DFT results

When LiAsP2O7 (P1) is calculated with r²SCAN, the formation energy is -2.1 eV/atom. We ran r²SCAN on Ag2RuO4 (Fd-3m) and found that its formation energy is -0.6 eV/atom. We ran r²SCAN on EuPdO2 (P4/mmm) and found that its formation energy is -1.9 eV/atom. We ran GGA-PBE on K2Na2Au3 (P6/mmm) and found that its formation energy is -0.2 eV/atom. We ran r²SCAN on NaZn2AlS4 (I-4) and found that its formation energy is -1.1 eV/atom. When NaSbSe2 (R-3m) is calculated with r2SCAN+rVV10, the formation energy is -0.7 eV/atom. We ran r²SCAN on Ni3Fe2Te2O12 (R3) and found that its formation energy is -1.2 eV/atom. We ran r2SCAN+rVV10 on Ni2Hf2SeS3 (P3m1) and found that its formation energy is -1.3 eV/atom. We ran r2SCAN+rVV10 on Fr2CeI4Br2 (Imm2) and found that its formation energy is -1.7 eV/atom. We ran r²SCAN on SrSn3 (R-3m) and found that its formation energy is -0.4 eV/atom. We ran PET-OMAD-S (machine-learned potential) on ScInYN3 (P3m1) and found that its formation energy is -1.2 eV/atom. When WMoC (P3m1) is calculated with DFT-LDA, the formation energy is -0.1 eV/atom. We ran r2SCAN+D3 on TaS2 (R-3m) and found that its formation energy is -1.2 eV/atom. In the lab, TaS2 (phase not stated) shows a formation enthalpy of -1.22 eV/atom (298 K). When Lu3RhPd2Ga3 (P-62m) is calculated with r²SCAN, the formation energy is -0.9 eV/atom. When TlCu2Se2 (I4/mmm) is calculated with r²SCAN, the formation energy is -0.3 eV/atom. Experiment gives it a formation enthalpy of -118.6 kJ/mol (298 K, EMF of cells with a Cu+ solid electrolyte). When Na3AcCl6 (P2_1/c) is calculated with HSE, the formation energy is -2.2 eV/atom.